Calculated properties

r²SCAN predicts that Ce1 Li2 Se4 Sm1 (space group P2/m) has a NN Li–Se separation of 2.87 angstrom, a NN Sm–Se separation of 2.92 angstrom and a NN Ce–Se separation of 2.96 angstrom.
r²SCAN+rVV10 with HSE06 band edges predicts that Se on As's site in Sr3Al2As4 (space group C2/c) (site 8f at 0.16 0.08 0.57, in the growth that favours it most) has an energy of formation for net charge +1 with the electron chemical potential at the VBM of 0.02 eV and an energy of formation for net charge 0 with the electron chemical potential at the VBM of 1.76 eV.
r²SCAN predicts that Ag1 Mg1 P1 (space group F-43m) (at 300 K) has a median mean free path of heat carriers of 60 nm, a median group velocity of heat-carrying phonons of 2.3 km s⁻¹ and a median phonon lifetime (heat-carrying modes) of 26 ps.
AM05 gives YRu2AlSi (space group I4mm) a cell volume per atom of 17.0 Å³ per atom.
r²SCAN gives Cr3 Se5 Tl1 (space group C2/m) a ratio of bulk to shear moduli (K/G) of 1.66, a v$_{l}$ of 3.66 km s⁻¹, a transverse sound velocity of 2.12 km s⁻¹, a mean sound speed of 2.35 km s⁻¹, a T$_{Debye}$ of 249 K and a theoretical minimum κ$_{L}$ of 0.55 W/(m K).
HSE06 + spin-orbit coupling predicts that holes in ScInO3 (space group Pnma) has an absolute Seebeck coefficient S(T = 900 K) at doping level N = 1e+18 cm⁻³ of 746 uV/K, an absolute Seebeck coefficient S(T = 900 K) at doping level N = 1e+19 cm⁻³ of 548 uV/K, an absolute Seebeck coefficient S(T = 900 K) at doping level N = 1e+20 cm⁻³ of 352 uV/K and an absolute Seebeck coefficient S(T = 900 K) at doping level N = 1e+21 cm⁻³ of 175 uV/K.
HSE predicts that InS (space group F-43m) (at 1.5 GPa) has an electronic density of states near the Fermi level (within about 0.2 eV) of 0.452 states/eV per atom, a ⟨v$_{F}$⟩ of 6.099 10⁵ m/s and a ΔH relative to I4/mmm of 404.2 meV atom⁻¹.
SevenNet-0+D3(BJ) (machine-learned potential) gives O8 Sr2 Zr3 (space group C2/m) a Hill-averaged shear modulus G$_{H}$ of 40.43 GPa, an E$_{Hill}$ of 107.2 GPa, a Poisson's ratio from the Hill-averaged bulk and shear moduli of 0.326, a longitudinal wave velocity of the polycrystalline aggregate of 5.739 km s⁻¹, a speed of sound (shear waves, polycrystal) of 2.918 km s⁻¹ and a Debye temperature Θ$_{D}$ from the average sound velocity of 390.3 K.
r²SCAN predicts that As1 Hg1 P1 (space group P3m1) (remark: signs depend on the cell's orientation) has a SHG tensor component d$_{33}$ of -68.1 pm/V, a SHG tensor component d$_{22}$ of 38.6 pm/V and a SHG tensor component d$_{31}$ of 30.2 pm/V.
HSE gives Br3 Cl1 H2 Sc2 (space group P3m1) a calculated E$_{g}$ of 3.67 eV.
HSE gives K3 La3 Pa1 S8 (space group R-3m) a calculated min. direct gap of 1.80 eV.
r²SCAN+rVV10 with HSE06 band edges predicts that a HfMo$_{2}$(100) contact on TiP$_{2}$S$_{6}$(100) (remark: this method failed a lab check: a barrier's change between two metals on one substrate) has an electron injection barrier of 0.66 eV and a hole injection barrier of 1.67 eV.
HSE gives C1 Mo3 P2 (space group R32) an electronic density of states near the Fermi level (within about 0.4 eV) of 0.353 states/eV per atom.
MACE-MPA-0+D3(BJ) (machine-learned potential) gives Mg3 O6 Y2 (space group R3m) a Hill-averaged shear modulus G$_{H}$ of 43.12 GPa, an E$_{Hill}$ of 113.0 GPa, a c$_{11}$ of 170.4 GPa, a c$_{12}$ of 96.20 GPa, a c$_{13}$ of 59.48 GPa and a c$_{33}$ of 139.1 GPa.
HSE gives BaSrNiWO6 (space group F-43m) a calculated min. direct gap of 4.60 eV and a calculated E$_{g}$ (with SOC) of 4.47 eV.
r²SCAN+rVV10 gives As2 Ca2 Mg1 (space group Cmc2$_{1}$) (at 600 K) a frequency ω at which the normalized cumulative κ$_{L}$ reaches 50% of 53 cm^-1 and a frequency ω at which the normalized cumulative κ$_{L}$ reaches 90% of 127 cm^-1.
r²SCANh predicts that CdSiO3 (space group P21/c) has a calculated min. direct gap of 4.28 eV. When it is measured, the band gap is 5.1 eV (powder, 10 K, synchrotron UV-VUV luminescence excitation edge).
r²SCAN gives Ba2 O7 Si2 Zn1 (space group C2/c) an RMS atomic displacement (Si, a axis, 298 K) of 0.074 angstrom, a √⟨u_b²⟩ of Si at 298 K of 0.075 angstrom, a r.m.s. amplitude of thermal vibration of Si along the c-axis at T = 298 K of 0.072 angstrom, an RMS atomic displacement (O, a axis, 298 K) of 0.099 angstrom, a √⟨u_b²⟩ of O at 298 K of 0.091 angstrom and a r.m.s. amplitude of thermal vibration of O along the c-axis at T = 298 K of 0.097 angstrom.
r²SCAN with HSE06 band edges predicts that N on O's site in Ag2VO2(AsO4) (space group P-1) (site 2i at 0.4 0.62 0.31) has a N$_{unpaired}$ (q = +1) of 2, a N$_{unpaired}$ (q = 0) of 1 and a N$_{unpaired}$ (q = -1) of 0.00.
r²SCAN gives As1 Be1 O4 Rb1 (space group Pna2$_{1}$) a V$_{zz}$ at the Rb nucleus of 5.54 ×10²¹ V/m², an asymmetry parameter of the electric field gradient at Rb of 0.84, a Rb quadrupolar coupling constant C$_{Q}$ (absolute value) of 17.9 MHz, a highest ν$_{NQR}$(Rb) of 9.94 MHz, a V$_{zz}$ at the Be nucleus of 0.106 ×10²¹ V/m² and an asymmetry parameter of the electric field gradient at Be of 0.36.
r²SCAN+rVV10 gives Ba2 Se3 Zn1 (space group Pnma) a ratio of bulk to shear moduli (K/G) of 1.74, a v$_{l}$ of 3.71 km s⁻¹, a transverse sound velocity of 2.12 km s⁻¹, a mean sound speed of 2.35 km s⁻¹, a T$_{Debye}$ of 227 K and a theoretical minimum κ$_{L}$ of 0.46 W/(m K).
r²SCAN predicts that Ni1 P1 Pr1 (space group P6$_{3}$/mmc) (remark: metallic, and in good metals electrons carry most of the heat) has an electronic thermal conductivity from the Wiedemann–Franz law at 300 K of 14 W/(m K), a ratio of bulk to shear moduli (K/G) of 2.14, a v$_{l}$ of 5.32 km s⁻¹, a transverse sound velocity of 2.86 km s⁻¹, a mean sound speed of 3.19 km s⁻¹, a T$_{Debye}$ of 358 K and a theoretical minimum κ$_{L}$ of 0.87 W/(m K).
HSE gives K3 Sb1 Te6 Tm2 (space group C2/m) (remark: 4f levels left out) a calculated min. direct gap of 2.62 eV, a calculated E$_{g}$ (with SOC) of 2.34 eV and a calculated min. direct gap (incl. SOC) of 2.39 eV.
r²SCAN+rVV10 predicts that C$_{8}$H$_{10}$N$_{6}$O$_{5}$ (space group P2$_{1}$) has a ΔE$_{hull}$ of 392 meV atom⁻¹, a cohesive energy E$_{c}$ of 4.62 eV/atom and a calculated density of 1.62 g/cm^3.